First-principles data

At the r2SCAN level, YTiTaIr$_2$ (I$\bar{4}$m2) (remark: metallic, and in good metals electrons carry most of the heat) shows a Pugh ratio (K/G) of 3.20, a longitudinal sound velocity v$_L$ of 4.54 km/s, a S-wave velocity V$_S$ of 2.13 km/s, a v$_m$ of 2.40 km/s, a T$_D$ of 264 K and a glass limit of κ$_{lat}$ of 0.67 W/m-K.
According to r2SCAN, RbScO$_2$ (R$\bar{3}$m) has a m$_n$* parallel to the (001) plane of 0.59 m_e and a m$_e$* along c of 0.77 m_e.
At the r2SCAN level, CuAlSeS (I2$_1$2$_1$2$_1$) shows an elastic constant C$_{44}$ of 46.2 GPa, an elastic constant C$_{55}$ of 48.0 GPa and an elastic constant C$_{66}$ of 47.6 GPa.
At the r²SCAN+rVV10 level, C20H34N2NiO10 (P-1) shows a hole mass m$_h$ at 25 degrees from [1$\bar{1}$1] of 30 m_e.
According to r²SCAN + SOC, holes in InSiSe3 (P-31m) has a maximum S²σ/τ at room temperature of 18 ×10¹⁰ W/(m K² s), a maximum S²σ/τ at 600 K of 42 ×10¹⁰ W/(m K² s) and a maximum S²σ/τ at 900 K of 58 ×10¹⁰ W/(m K² s).
At the HSE06 level, hexagonal iron germanide shows an average volume per atom of 15.6 Å³ per atom. Experimentally, FeGe (P213) has a volume of 12.89 Å³/atom (diffraction).
According to r2SCAN, ScFe$_2$RuC (P4/mmm) has a wavelength of the reflectance dip of 470 nm and a reflectance at the dip of 41 %.
According to r²SCAN+rVV10 shifted to the HSE06 gap, Pd$_2$SBr$_2$ (I4$_1$/amd) has a calculated E$_{onset}$ − E$_g$ of 0.39 eV, a direct absorption onset at α = 10 μm⁻¹ of 2.45 eV, a direct absorption coefficient at 589 nm of 0.00 per μm and a η$_{max}$ of an ideal 0.5 μm thick solar cell (direct transitions only) of 12.6 %.
According to r²SCAN+rVV10 shifted to the HSE06 gap, K$_2$SnGeCl$_6$ (R3) has a static refractive index n(0) of 1.87, a high-frequency dielectric constant ε$_∞$ of 3.50, a RI at 589 nm of 1.96, a birefringence in the long-wavelength limit of 0.020, a 589 nm birefringence of 0.022 and a reciprocal dispersive power of 12.
At the r²SCAN+U level, Cu$_6$TaO$_8$ (F222) shows a plasma energy of 0.35 eV, a √⟨v_F²⟩ of 1.26 ×10⁵ m/s, an electrical resistivity times electron MFP of 526 ×10⁻¹⁶ Ω m², a plasma frequency along the direction where it is lowest of 0.27 eV, a maximum plasma frequency of 0.40 eV and a product of bulk resistivity and mean free path (ρ$_{0λ}$) along the optimal axis of 405 ×10⁻¹⁶ Ω m².
At the r2SCAN level, SrCaCuO$_3$ (C2/m) shows an elastic constant C$_{11}$ of 229 GPa, an elastic constant C$_{12}$ of 99.6 GPa, an elastic constant C$_{13}$ of 62.1 GPa, an elastic constant C$_{22}$ of 240 GPa, an elastic constant C$_{23}$ of 50.4 GPa and an elastic constant C$_{33}$ of 176 GPa.
At the r²SCAN + SOC level, electrons as charge carriers in NaCa$_4$(BO$_3$)$_3$ (Ama2) shows a maximum S²σ/τ at room temperature of 3.1 ×10¹⁰ W/(m K² s), a maximum S²σ/τ at 600 K of 8.8 ×10¹⁰ W/(m K² s) and a maximum S²σ/τ at 900 K of 15 ×10¹⁰ W/(m K² s).
According to r²SCAN+rVV10, LaPaTe$_4$ (P2$_1$/m) has a calculated E$_{gap}$ with SO coupling of 0.00 eV.
According to r2SCAN, NaSr$_3$NbO$_6$ (R$\bar{3}$c) (at 300 K) has a phonon frequency below which 50% of the heat is carried of 57 1/cm and a phonon frequency below which 90% of the heat is carried of 164 1/cm.
At the r²SCAN+U level, CoGaAlO$_4$ (P4$_1$) shows a highest phonon frequency ω$_{max}$ of 755 1/cm, an average phonon wavenumber of 413 1/cm, a Debye temperature θ$_D$ from the average phonon frequency of 792 K, a largest gap in the vibrational density of states (VDOS) of 0 1/cm, a zero-point energy of 76.7 meV/atom and a constant-volume specific heat (Cv, 298 K) of 0.568 J/g·K.
According to r²SCAN+rVV10, GaZrBr7 (Pc) has a splitting of the top two valence bands of 0.00 eV.
According to M05-2X, Se$_5$S$_3$ (P1) (at 4 GPa) has a calculated band gap of 4.43 eV.
According to HSE06, YVNi$_2$Sn$_2$ (Pmn2$_1$) has a calculated minimum direct band gap of 0.70 eV, a calculated E$_{gap}$ with SO coupling of 0.52 eV and a calculated minimum vertical band gap in the presence of SOC of 0.70 eV.
At the r²SCAN+rVV10 level, LaGeP$_2$ (P2$_1$) shows a ΔH$_f$ of -0.91 eV atom⁻¹.
At the r2SCAN level, Hf$_4$AlC$_3$ (P6$_3$/mmc) shows a 450 nm reflectance of 42 %, a 550 nm reflectance of 51 %, a 633 nm reflectance of 50 % and a 650 nm reflectance of 49 %.
At the r2SCAN level, Na$_3$TlO$_2$ (Pnma) shows a one-dimensional rms displacement of Na atoms at 0 K of 0.066 Å, a one-dimensional rms displacement of Tl atoms at 0 K of 0.035 Å and a one-dimensional rms displacement of O atoms at 0 K of 0.064 Å.
According to the study of adsorption in HSE06+D4 (starting from r²SCAN's structures), the (111) surface of C15 ZrMo2 (Fd-3m) has a H* adsorption energy ΔE$_{ads}$ (hybrid DFT, HSE06+D4) of -1.04 eV.
At the r2SCAN level, Ca$_4$RhZn (C2/c) (remark: metallic, and in good metals electrons carry most of the heat) shows a Pugh ratio (K/G) of 2.33, a longitudinal sound velocity v$_L$ of 3.80 km/s, a S-wave velocity V$_S$ of 1.98 km/s, a v$_m$ of 2.22 km/s, a T$_D$ of 215 K and a glass limit of κ$_{lat}$ of 0.46 W/m-K.
According to r²SCAN+rVV10 with HSE06 band edges, Li on Mg's site in Mg2TeSe (I-42d) has an emission bandwidth at room temperature for electron capture by a center of charge 0 of 0.43 eV.
According to r²SCAN+rVV10, BiScS$_3$ (P2$_1$/m) (at 300 K) has a frequency at 50% cumulative lattice thermal conductivity for 100 nm grains of 60 1/cm and a frequency at 90% cumulative lattice thermal conductivity for 100 nm grains of 199 1/cm.
At the r²SCAN+rVV10 level, LaIn2Bi3 (Cmmm) shows a plasma energy of 3.19 eV, a √⟨v_F²⟩ of 5.49 ×10⁵ m/s, an electrical resistivity times electron MFP of 28.8 ×10⁻¹⁶ Ω m², a plasma frequency along the direction where it is lowest of 2.69 eV, a maximum plasma frequency of 3.53 eV and a product of bulk resistivity and mean free path (ρ$_{0λ}$) along the optimal axis of 23.8 ×10⁻¹⁶ Ω m².
According to r2SCAN, Nb 3d core-level photoemission in beta-copper niobate (reference: niobium, in space group 229) has a VBM-referenced binding energy (BE) of 205.07 eV, a chemical shift of the core level of 2.77 eV, an initial-state core-level shift of 1.23 eV and a core-hole screening contribution to the binding energy shift of 1.54 eV.
According to MS2, Ba$_6$BiB$_3$S$_{12}$ (P2$_1$/c) has an average volume per atom of 25.8 Å³ per atom. Experimentally, Ba6BiB3S12 (P21/c) has a volume of 25.68 Å³/atom (293 K, diffraction).
At the r²SCAN+rVV10 with HSE06 band edges level, Pm on Sb's site in ScSbSe3 (R3m) (remark: further charges may be stable; 4f levels left out) shows a (-2/0) defect level above the top of the valence band of 0.72 eV, a (-2/0) defect level below the bottom of the conduction band of 0.52 eV, a (-4/-2) defect level above the top of the valence band of 0.88 eV and a (-4/-2) defect level below the bottom of the conduction band of 0.36 eV.
According to r²SCAN+rVV10, Cd$_2$As$_3$I (C2/c) has a one-dimensional rms displacement of Cd atoms at 0 K of 0.047 Å, a one-dimensional rms displacement of As atoms at 0 K of 0.042 Å and a one-dimensional rms displacement of I atoms at 0 K of 0.048 Å.
At the r2SCAN level, calcium hexafluoroarsenate (Ca(AsF$_6$)$_2$) (I$\bar{4}$2d) (remark: signs depend on the cell's orientation) shows a r$_{41}$^ion of 0.42 pm/V and a r$_{63}$^ion of -0.09 pm/V.
At the r²SCAN with HSE06 band edges level, the Ba$_\text{Mg}$ defect in Ba$_2$Mg$_3$F$_{10}$ (C2/m) (site 4i at 0.43 0 0.55) shows a ZPL energy for electron capture by the +1 charge state of 6.69 eV, a relaxation energy E$_{rel}$ (electron capture, initial charge +1) of 2.56 eV, an average vibrational quantum for electron capture by a centre of charge +1 of 57 meV, a lower-bound estimate of the Huang–Rhys parameter S for electron trapping in charge state +1 of 45.0, a classical electron capture barrier for charge state +1 of 1.67 eV and a PL peak position for radiative electron capture by the +1 charge state of 4.13 eV.